DFT results

When NbCd<sub>3</sub> in Pm-3m is calculated with HSE06, the volume is 20 Å³ per atom. Experiment gives NbCd3 (Pm-3m) a volume of 18.72 Å³/atom (diffraction).

When TiNb<sub>6</sub>Ga in Amm2 is calculated with optB88-vdW, the volume is 18 Å³ per atom.

We ran PBEsol on FrK2F3 in P-3m1 and found that its volume is 22 Å³ per atom.

When Ti3Zn2Ga in P4/mmm is calculated with r2SCAN, the volume is 15 Å³ per atom.

We ran r2SCAN on CeHf<sub>7</sub>O<sub>16</sub> in P1 and found that its volume is 11 Å³ per atom.

When Rb<sub>2</sub>TaBr<sub>4</sub>F<sub>2</sub> in C2/m is calculated with r²SCAN+rVV10, the volume is 29 Å³ per atom.

When KTl<sub>3</sub>Co<sub>2</sub>Cl<sub>8</sub> in P-3m1 is calculated with r²SCAN+U+rVV10, the volume is 30 Å³ per atom.

We ran vdW-DF3-opt1 on ordered Ta<sub>0.5</sub>Nb<sub>0.5</sub>Mo<sub>4</sub> in Cmmm and found that its volume is 16 Å³ per atom.

When Y2ReFe3 in P63/mmc is calculated with r2SCAN, the volume is 17 Å³ per atom.

When Ca<sub>2</sub>Ni<sub>3</sub>CuGa<sub>4</sub> in P-4m2 is calculated with r2SCAN, the volume is 17 Å³ per atom.

We ran r2SCAN on FeNi<sub>6</sub>Pt in P-6m2 and found that its volume is 11 Å³ per atom.

When CoAgAl<sub>6</sub> in R-3 is calculated with BEEF-vdW, the volume is 19 Å³ per atom.

We ran HSE12s+SOC on orthorhombic PtGe and found that its volume is 16 Å³ per atom. Measurements on PtGe (Pnma) find a volume of 16.08 Å³/atom (diffraction).

When Sr2CuO3 in Immm (+1% uniaxial strain along [001]) is calculated with HSE06, the volume is 15 Å³ per atom. In the lab, unstrained Sr2CuO3 (Immm) shows a volume of 14.54 Å³/atom (diffraction).

We ran optPBE-vdW on Be<sub>2</sub>Si<sub>2</sub>Bi<sub>3</sub>Sb in C2 and found that its volume is 27 Å³ per atom.

We ran revTPSS on ordered Hf<sub>2.5</sub>Zr<sub>0.5</sub>S<sub>4</sub> in Cm and found that its volume is 19 Å³ per atom.